Computed values

B20 CrGe (P2$_{1}$3, #198), -3% (001) biaxial strain by rSCAN (remark: doubtful) → volume 13 Å³/atom
Sc$_{2}$CaRb$_{2}$Te$_{5}$ (R3m, #160) by r²SCAN → volume 34 Å³/atom
ordered Cd$_{0.2}$Zn$_{0.8}$S$_{0.4}$Te$_{0.6}$ (R3m, #160), -0.8% (10-10) biaxial strain by PBEsol → volume 25 Å³/atom
Ba$_{5}$GeN$_{2}$ (P2$_{1}$/m, #11) by r2SCAN+rVV10 → volume 34 Å³/atom
4H-ZnS (P6$_{3}$mc, #186), [1-100] axis strained uniaxially by -3% by HSE06 → volume 20 Å³/atom; vs lab value: unstrained ZnS (4-layer polytype, P63mc): volume 19.81 Å³/atom (diffraction)
Al$_{7}$NP$_{6}$ (I-4m2, #119) by LDA → volume 18 Å³/atom
monoclinic Mg3SSeTe (Cm) by r²SCAN → volume 27 Å³/atom
ordered AgGa$_{0.5}$Al$_{0.5}$S$_{2}$ (I-4, #82) by r²SCAN → volume 21 Å³/atom
MgCs$_{2}$Br$_{4}$ (I4/mmm, #139) by r2SCAN+rVV10 → volume 36 Å³/atom
Ga$_{27}$As$_{25}$N$_{2}$ (P1, #1) by HSE06 → volume 22 Å³/atom
BiPS$_{4}$ (Ibca, #73) by RPBE (remark: it relaxed far from the starting structure) → volume 31 Å³/atom; vs lab value: volume 24.13 Å³/atom (diffraction)
AlZn$_{2}$Ti$_{5}$ (P4/mmm, #123) by r²SCAN → volume 16 Å³/atom
Ti$_{3}$NbCN$_{3}$ (P3m1, #156) by r2SCAN+D3(BJ)-ATM → volume 10 Å³/atom
Ga$_{2}$Ag$_{4}$Sr$_{3}$ (C2/m, #12) by r²SCAN → volume 26 Å³/atom
Fe$_{2}$CaP$_{2}$ (I4/mmm, #139) by r²SCAN → volume 16 Å³/atom; vs lab value: volume 14.84 Å³/atom (diffraction)
ordered PtGeS$_{0.5}$Se$_{1.5}$ (I4/mmm, #139), under an applied pressure of 4 GPa by r²SCAN → volume 18 Å³/atom